rutile (TiO₂) was studied in DFT-LDA, where its V/N equals 10 Å³ per atom. Experimentally, it has a volume of 10.41 Å³/atom (diffraction).

C₂₂H₄₀N₆NiO₂ (P1̄) was studied in r2SCAN+rVV10, where its avg. Bader vol. (N) equals 12.3 Å^3, its avg. Bader vol. (H) equals 6.2 Å^3, its avg. Bader vol. (Ni) equals 8.8 Å^3, its avg. Bader vol. (C) equals 7.5 Å^3 and its avg. Bader vol. (O) equals 18.5 Å^3.

Within r²SCAN, Mn3Pd12Ga (P4/mmm) is found to have a heat of formation of -0.4 eV/atom.

Within r2SCAN+rVV10, SnRb₂Sb₂Se₆ (P3̄) is found to have an electric field gradient (EFG) V_zz at rubidium nuclei of -1.80 ×10²¹ V/m², an electric field gradient asymmetry η at the rubidium nucleus of 0.00, a size of the Rb NMR quadrupolar coupling C_Q of 5.81 MHz, a frequency of the uppermost Rb NQR line of 2.90 MHz, an electric field gradient (EFG) V_zz at tin nuclei of -1.24 ×10²¹ V/m² and an electric field gradient asymmetry η at the tin nucleus of 0.00.